Computed values

| compound | symmetry | case | functional | elastic Debye temperature [K] | measured |
|---|---|---|---|---|---|
| tetragonal ordered Sn$_{0.125}$Si$_{0.875}$ | P-4m2 | - | DFT-PBEsol | 496.2 | - |
| TaW2 | I4/mmm | - | DFT-PBEsol | 344.7 | - |
| trigonal GaBPSb | P3m1 | +4.5% biaxial strain in the (0001) plane | DFT-PBEsol | 417.5 | - |
| hexagonal Hf$_3$Be | P6$_3$/mmc | - | PET-OMAD-S (machine-learned potential) | 217.3 | - |
| tetragonal TiInN$_2$ | P4/nmm | 2 + 2 superlattice | DFT-PBEsol | 634.5 | - |
| delafossite CuInO2 | R-3m | - | PET-OMAD-S (machine-learned potential) | 315.8 | - |
| cubic La$_4$PTe$_3$ | Pm-3m | - | optB88-vdW | 222.6 | - |
| anti-NiAs-type NbN | - | - | DFT-PBEsol | 755.3 | NbN (hexagonal epsilon-NbN, P63/mmc): Debye temperature 738 K (ceramic, 300 K, from elastic constants, ultrasonic interferometry) |
| tetragonal ZrTaCN | P4/mmm | - | DFT-PBEsol | 619.2 | - |
| K2CaMgF6 | Fm-3m | - | DFT-PBEsol | 454.8 | - |
| orthorhombic W$_3$Nb$_3$PtAg | Pmmm | - | DFT-r2SCAN | 266.3 | - |
| rhombohedral AgNO$_3$ | R-3c | - | DFT-PBEsol | 216.1 | - |
| orthorhombic InGaAlP$_3$ | Imm2 | - | GFN1-xTB (tight binding) | 353.3 | - |